Simulation summary

r2SCAN+rVV10 run on PtSb(10-11)/CaCl2(100) finished: shortest distance across = 2.53 Å, interface dipole = -0.852 eV
HSE06 hybrid DFT run on Cd4O5Zn in R3m, #160 finished: theoretical band gap = 1.10 eV [measured: Cd0.8Zn0.2O (alloy, Fm-3m): optical gap 2.52 eV (film, Optical gap)]
DFT-LDA run on InZr2 in I4/mmm, #139 finished: formation energy = -0.29 eV per atom
r2SCAN meta-GGA run on YScO2 in R-3m, (01-12) surface finished: surface energy = 0.91 J/m²
r2SCAN meta-GGA run on Ag2Cu in P4/nmm, #129 finished: formation energy = 0.05 eV per atom
r2SCAN meta-GGA run on CdO7P2Sr in P21/c, #14 finished: mean Bader charge (Sr) = 1.72 e, mean Bader charge (Cd) = 1.42 e, mean Bader charge (P) = 3.87 e, mean Bader charge (O) = -1.55 e
r2SCAN+rVV10 run on IrPt2Se6 in C2/m, #12 finished: mean Bader basin volume (Pt) = 17.6 Å³, mean Bader basin volume (Ir) = 17.3 Å³, mean Bader basin volume (Se) = 23.9 Å³
r2SCAN0 run on BrCl5Cs2Mn in I4mm, #107 finished: largest spin moment on one atom = 3.418 μB
r2SCAN+rVV10 run on HfTaTe4 in C2/m finished: states at the Fermi level per eV per atom of its element (Hf 5d) = 0.56, states at the Fermi level per eV per atom of its element (Ta 5d) = 1.20, states at the Fermi level per eV per atom of its element (Te 5s) = 0.009, states at the Fermi level per eV per atom of its element (Te 5p) = 0.20
r2SCAN meta-GGA run on AlFeLa3S7 in P63, #173, temp. 300 K finished: cubic forces at classical thermal displacements percent of harmonic = 18, four phonon percent of heat carrying phonons scattering = 11, tunnelling percent of conductivity = 30
r2SCAN meta-GGA run on Au4CaPd2 in I4/mmm, #139 (remark: metallic, and in good metals electrons carry most of the heat) finished: electronic thermal conductivity by Wiedemann Franz at 300 K = 60 W/(m K), bulk over shear modulus = 3.61, longitudinal sound speed = 3.58 km/s, transverse sound speed = 1.61 km/s, mean sound speed = 1.82 km/s, Debye temperature = 204 K, minimum lattice thermal conductivity = 0.54 W/(m K)
r2SCAN meta-GGA run on UCu5Sn in P63/mmc finished: mean Bader basin volume (U) = 20.8 Å³, mean Bader basin volume (Cu) = 13.3 Å³, mean Bader basin volume (Sn) = 21.1 Å³